First-principles data

We ran r2SCAN on CaNi2P2 (space group I4/mmm) and found that its near-Fermi-level density of states (DOS, window half-width ≈ 0.2 eV) is 0.418 states/eV per atom, its direction-averaged ωp is 4.703 eV, its unscreened plasma energy in the basal plane is 4.380 eV, its free-carrier plasma energy in the c direction is 5.290 eV, its orientationally averaged ρλ figure of merit is 12.23 10⁻¹⁶ Ω m² and its (ρλ)_ab is 13.65 10⁻¹⁶ Ω m².

We ran r2SCAN on tetragonal CuSn3 (space group P4/mmm) and found that its near-Fermi-level density of states (DOS, window half-width ≈ 0.2 eV) is 0.437 states/eV per atom.

We ran PBEsol on hexagonal CuRu (space group P-6m2) and found that its near-Fermi-level density of states (DOS, window half-width ≈ 0.2 eV) is 1.208 states/eV per atom, its mean magnitude of the group velocity on the Fermi surface is 3.630 10⁵ m/s, its direction-averaged ωp is 7.310 eV, its unscreened plasma energy in the basal plane is 7.917 eV, its free-carrier plasma energy in the c direction is 5.913 eV and its orientationally averaged ρλ figure of merit is 4.600 10⁻¹⁶ Ω m².

When a (1 1 0)-oriented tetragonal CInNZr surface (space group P4/mmm) (7.0 Å thick film) is calculated with PBE, the near-Fermi-level density of states (DOS, window half-width ≈ 0.2 eV) is 0.294 states/eV per atom.

We ran AM05 on tetragonal AsGaInSb (space group P4mm) and found that its near-Fermi-level density of states (DOS, window half-width ≈ 0.2 eV) is 0.370 states/eV per atom and its mean magnitude of the group velocity on the Fermi surface is 8.016 10⁵ m/s.

When hexagonal HfN2Ta (space group P-6m2) is calculated with PBE, the near-Fermi-level density of states (DOS, window half-width ≈ 0.2 eV) is 0.331 states/eV per atom and the mean magnitude of the group velocity on the Fermi surface is 4.841 10⁵ m/s.

We ran PBE on rutile O2Pt and found that its near-Fermi-level density of states (DOS, window half-width ≈ 0.2 eV) is 0.468 states/eV per atom.

When TaTiC2 (space group P-4m2) is calculated with r2SCAN, the near-Fermi-level density of states (DOS, window half-width ≈ 0.2 eV) is 0.329 states/eV per atom and the mean magnitude of the group velocity on the Fermi surface is 5.823 10⁵ m/s.

We ran r2SCAN+rVV10+SOC on tetragonal Ag2GaIn (space group P4/mmm) and found that its near-Fermi-level density of states (DOS, window half-width ≈ 0.2 eV) is 0.312 states/eV per atom.

We ran PBE on β-tin Si (space group I41/amd) and found that its near-Fermi-level density of states (DOS, window half-width ≈ 0.2 eV) is 0.343 states/eV per atom and its mean magnitude of the group velocity on the Fermi surface is 12.90 10⁵ m/s.

We ran PBE on MnP-type GeNi and found that its near-Fermi-level density of states (DOS, window half-width ≈ 0.2 eV) is 0.299 states/eV per atom.

When alpha-Ti is calculated with optB88-vdW, the near-Fermi-level density of states (DOS, window half-width ≈ 0.2 eV) is 1.093 states/eV per atom, the mean magnitude of the group velocity on the Fermi surface is 2.548 10⁵ m/s, the direction-averaged ωp is 3.889 eV, the unscreened plasma energy in the basal plane is 3.858 eV, the free-carrier plasma energy in the c direction is 3.951 eV and the orientationally averaged ρλ figure of merit is 11.55 10⁻¹⁶ Ω m². Measurements on Ti (P63/mmc) find a plasma energy of 2.52 eV (Drude fit by eye to infrared optical constants).

When a (1 0 0)-oriented MnP-type GePt surface (11.5 Å thick film) is calculated with LDA, the near-Fermi-level density of states (DOS, window half-width ≈ 0.2 eV) is 0.346 states/eV per atom.

We ran LDA on AuCu3-type YIn3 (space group Pm-3m) and found that its near-Fermi-level density of states (DOS, window half-width ≈ 0.2 eV) is 0.432 states/eV per atom and its mean magnitude of the group velocity on the Fermi surface is 7.267 10⁵ m/s.

We ran PBEsol on trigonal AuCuInSb (space group P3m1) and found that its near-Fermi-level density of states (DOS, window half-width ≈ 0.2 eV) is 0.309 states/eV per atom, its mean magnitude of the group velocity on the Fermi surface is 9.982 10⁵ m/s, its Voigt–Reuss–Hill shear modulus is 33.24 GPa, its Hill Young's modulus EH is 89.26 GPa, its elastic constant C11 is 126.3 GPa and its elastic constant C12 is 83.23 GPa.

When tetragonal Cu2S2Tl (space group I4/mmm) is calculated with PBE, the near-Fermi-level density of states (DOS, window half-width ≈ 0.2 eV) is 0.618 states/eV per atom.